Computed values

We ran DFT-PBEsol on Al1 Ga1 Hg1 S3 Se1 in P1 (-3% isotropic strain within the (010) plane) and found that its computed minimum direct band gap is 1.471 eV.

We ran DFT-r2SCAN on vacancy-ordered double perovskite Cs2ZrCl6 and found that its computed minimum direct band gap is 4.122 eV. When Cs2ZrCl6 (Fm-3m) is measured, the optical gap is 4.77 eV (nanostructure, UV-visible absorption onset).